## Ti4ZnAlN2 (P-6m2)
r²SCAN results
bulk modulus: 162 GPa

## K2NiCoH6 (No. 164)
MACE-MPA-0 (machine-learned potential) results
bulk modulus: 31 GPa

## CoF2 (Pbcn)
r²SCAN+U results
bulk modulus: 106 GPa
measured: CoF2 (P42/mnm): bulk modulus = 104 GPa (at room temperature, by x-ray diffraction under pressure)

## Ca3LaY3O9 (No. 146)
MACE-MPA-0+D3(BJ) (machine-learned potential) results
bulk modulus: 104 GPa

## Heusler Co2NbAl
r²SCAN results
bulk modulus: 201 GPa

## Sc6Ga2O (No. 164)
r²SCAN+rVV10 results
bulk modulus: 87 GPa

## (H3O)F (Pnma)
r²SCAN+rVV10 results
bulk modulus: 21 GPa

## alumotantite (AlTaO4)
r²SCAN results
bulk modulus: 262 GPa